With r2SCAN+rVV10, we obtain for C₆H₆S₅ (P2₁/c) an average volume per atom of 13 A^3/atom. In the lab, it shows a volume of 13.61 Å³/atom (293 K, diffraction).
Calculations on NiInZrS₃ (P2₁/m) with r2SCAN yield an occupation n_3p per S atom of 4.6 and an EF-referenced center of mass of the occupied S 3p partial DOS of -3.89 eV.
With r2SCAN+rVV10, we obtain for SrIrCl₆ (C2/c) a net magnetization of 0.1 μB/atom.
With r2SCAN, we obtain for Pd5PtAg4 (P4/mmm) a volume-normalised absorption cross-section of a small spherical particle in water over 400–700 nm of 21 μm²/μm³ and a volume-normalised absorption cross-section of a small spherical particle in water over 700–1350 nm of 4.5 μm²/μm³.
With r2SCAN, we obtain for the ThCr2Si2-type SrCo₂P₂(101) surface (P-terminated, with Co beneath) a surface energy γ of 1.2 J/m^2.
Calculations on ThCr2Si2-type NpCo₂Si₂ with r2SCAN yield an occupation n_3p per Si atom of 2.8 and an EF-referenced center of mass of the occupied Si 3p partial DOS of -3.50 eV.
Calculations on La2Zn6Si3 (P-62m) with r2SCAN yield an occupation n_5d per La atom of 2.7, an EF-referenced center of mass of the occupied La 5d partial DOS of -3.02 eV, an occupation n_4f per La atom of 0.2, an EF-referenced center of mass of the occupied La 4f partial DOS of -2.16 eV, an occupation n_3d per Zn atom of 9.9 and an EF-referenced center of mass of the occupied Zn 3d partial DOS of -8.07 eV.
Calculations on ScCoNiSn (F-43m) with r2SCAN (remark: metallic, and in good metals electrons carry most of the heat) yield a B/G of 1.72, a compressional wave velocity of 5.55 km/s, a transverse acoustic velocity of 3.17 km/s, an average elastic wave velocity vm of 3.53 km/s, a Debye temperature TD of 424 K and a minimum lattice contribution to the thermal conductivity of 1.1 W/(m·K).
Calculations on a Sc–F defect pair (ScHf–FO) in HfZrO₄ (Pc) (an ordered alloy) with PBE0 yield a (+/0) thermodynamic transition level above the valence band edge of 0.86 eV.
With r2SCAN, we obtain for the interface between largely disordered BaIr and amorphous Al₂O₃, interfacial oxygen 2 nm⁻² (remark: a learned potential made the glass; this method failed its lab check) a WF_eff of 3.420 eV.
With HSE06, we obtain for the CsH(101̄0) surface (P6₃/mmc) (14.9 Å film) a surface energy γ of 0.2 J/m^2.
Calculations on Mn₂GeSe₄ olivine with r2SCAN yield a mean atoms-in-molecules (AIM) charge on Mn of 1.20 e, a mean atoms-in-molecules (AIM) charge on Ge of 1.04 e and a mean atoms-in-molecules (AIM) charge on Se of -0.86 e.
With r2SCAN, we obtain for Y₂Pt₅Cu₂Zn (P4/mbm) an unscreened plasma frequency of 3.35 eV, a √⟨v_F²⟩ of 4.53 ×10⁵ m/s, an interconnect figure of merit ρλ of 21.4 ×10⁻¹⁶ Ω m², a smallest principal plasma frequency of 2.95 eV, a ħω_p (max) of 4.04 eV and an electrical resistivity times electron mean free path (ρ·λ) for transport along the best axis of 16.5 ×10⁻¹⁶ Ω m².
Calculations on NaTlUBr₆ (P3̄1c) with r2SCAN+U yield a μ0M of 0.069 T.
With r2SCAN, we obtain for the SrGe₆N₈(010) surface (Imm2) a surface energy γ of 1.6 J/m^2.
With r2SCAN+rVV10, we obtain for Ag₂Te₃S (Cc) an inverse volume compressibility of 15.5 GPa.